Calculated properties

At the HSE06 hybrid DFT level, Ta on Sn's site next to a vacancy of Sn in rutile SnO2 (space group P42/mnm) (remark: Ta_Sn–v_Sn(+2) can rearrange into a lower defect; the host may rearrange around Ta_Sn–v_Sn(+2); a lower state of Ta_Sn–v_Sn(+2) may be missing; Ta_Sn–v_Sn can rearrange into a lower defect; shallow levels aren't counted) shows a most positive stable net charge of 2 e. At the r2SCAN meta-GGA level, CaCuMg₃₀O₃₂ (space group #123) (at 300 kelvin) shows a frequency at which the normalised accumulated lattice thermal conductivity reaches 50% of 70 cm-1 and a frequency at which the normalised accumulated lattice thermal conductivity reaches 90% of 262 cm-1. According to r2SCAN meta-GGA, V₂Ga (space group #63) (remark: metallic, and in good metals electrons carry most of the heat) has a B/G of 1.80, a speed of longitudinal sound waves of 6.00 km/s, a speed of sound (transverse waves) of 3.39 km/s, an average sound velocity of 3.77 km/s, a Debye temperature TD of 469 K and a glass limit of κ_lat of 1.2 W m⁻¹ K⁻¹. According to SCAN, xenotime YbPO₄ has an a-axis length of 6.795 Å and a c-axis lattice parameter of 5.952 Å. In experiments on it, a = 6.816, c = 5.966 Å (tetragonal). At the r2SCAN+U+rVV10 level, CsNiFe2Cl8 (space group C2/m) shows a D(EF) of 0.66 per eV per atom. According to r2SCAN meta-GGA, La2CuZn4Ge3 (space group P-4m2) has a ⟨V_Bader⟩(La) of 22.4 Å^3, a ⟨V_Bader⟩(Cu) of 16.8 Å^3, a ⟨V_Bader⟩(Zn) of 15.6 Å^3 and a ⟨V_Bader⟩(Ge) of 22.3 Å^3. At the PET-MAD-S 1.6 (machine-learned potential) level, MgPbZnSnTe₄ (space group #10) (keeping the MgPbCdSnTe₄ lattice) shows a softest optical mode frequency at q = 0 (negative if unstable) of -53.34 cm-1. According to r2SCAN+rVV10 shifted to the HSE06 gap, La₃CI₅ (space group #2) has a theoretical absorption onset relative to the band gap of 0.14 eV, a photon energy at which the direct absorption coefficient reaches 10 μm⁻¹ of 1.23 eV, a direct absorption coefficient at 589 nm of 16 per μm and an ideal PCE at 0.5 μm absorber thickness (direct transitions only) of 15.2 %. According to r2SCAN meta-GGA, HfNbPd (space group #129) has a mean atoms-in-molecules (AIM) charge on Hf of 1.35 e, a mean atoms-in-molecules (AIM) charge on Nb of -0.26 e and a mean atoms-in-molecules (AIM) charge on Pd of -1.09 e. According to HSE06 hybrid DFT, the oxygen-oxygen pair (OAs–OAs) in GaAs has an Eb for (O_As-O_As)[2+] formed from O_As[+] + O_As[+] (isolated defects minus complex) of 0.07 eV. According to HSE06 + SOC, free carriers (electrons) in Cu₂CdGeTeS₃ (space group #8) has a Seebeck coefficient (1e+18 cm⁻³ doping, 900 K) of -435 μV/K, a Seebeck coefficient (1e+19 cm⁻³ doping, 900 K) of -250 μV/K and a Seebeck coefficient (1e+20 cm⁻³ doping, 900 K) of -128 μV/K. According to r2SCAN meta-GGA, Y9In3C2 (space group P-3m1) has an electron population outside the atomic regions per formula unit of 0.63. According to r2SCAN+SOC, MgZnCdGe₃As₆ (space group #1) has a formation energy per atom of -0.2 eV atom⁻¹. At the r2SCAN meta-GGA level, BaRhF5 (space group P212121) shows an elastic stiffness C44 of 23.4 GPa, an elastic stiffness C55 of 20.6 GPa and an elastic stiffness C66 of 32.7 GPa. According to r2SCAN meta-GGA, CrMnB₂ (space group #38) has a theoretical E_gap of 0.0 eV. At the r2SCAN+rVV10 level, a-Si–N (70 at.% Si and 30 at.% N, 2.268 g/cc) (remark: a learned potential made the glass) shows a vibrational specific heat (harmonic, T = 500 K) of 0.896 J/g·K and a vibrational specific heat (harmonic, T = 600 K) of 0.936 J/g·K. At the r2SCAN meta-GGA level, the (111) surface of ScRhAu2 (space group P4/mmm) (ending in ScRhAu2 over ScRhAu2) shows a specific surface energy of 1.4 J/m². At the MS2 level, Sr₂AuP (space group #160) (remark: doubtful: it includes the strain energy of another functional's geometry) shows a formation energy per atom of -0.8 eV atom⁻¹. At the r2SCAN meta-GGA level, Si (space group #12) (under an applied pressure of 1 GPa) (remark: without LO-TO splitting) shows a highest optical phonon frequency at Γ of 549 cm-1. Measurements on Si (diamond, Fd-3m) at ambient pressure find a highest zone-centre phonon of 520.2 cm⁻¹ (single crystal, 298 K, Raman scattering). According to r2SCAN+rVV10, PdSe2S4Cl2 (space group P-1) has an electron effective mass at 15° from [11̄0] of 0.73 m_0, an electron effective mass at 18° from the normal to the ab plane of 5.1 m_0 and an electron effective mass at 29° from [110] of 11 m_0. According to DFT-LDA, davemaoite (CaSiO₃) (space group #221) (under an applied pressure of 9 GPa) has a volume of 9 Å^3/atom. When CaSiO3 (P-1) at ambient pressure is measured, the volume is 12.18 Å³/atom (diffraction). At the r2SCAN meta-GGA level, Pd4S (space group P-421c) (at 300 K) shows a median MFP of heat-carrying phonons of 4.0 nm, a median velocity of the phonons responsible for heat conduction of 1.7 km/s and a median lifetime of the phonons responsible for heat conduction of 2.2 ps. At the r2SCAN meta-GGA level, Mn₄GeSe₈ (space group #166) shows a ρλ along the worst axis of 37.8 ×10⁻¹⁶ Ω m² and a spin polarization of the current of 98 %. According to r2SCAN+rVV10, Y₃Bi₂Sb (space group #164) has a real part ε1 of the complex permittivity for 633 nm light of 10 and an ε″(633 nm) of 13.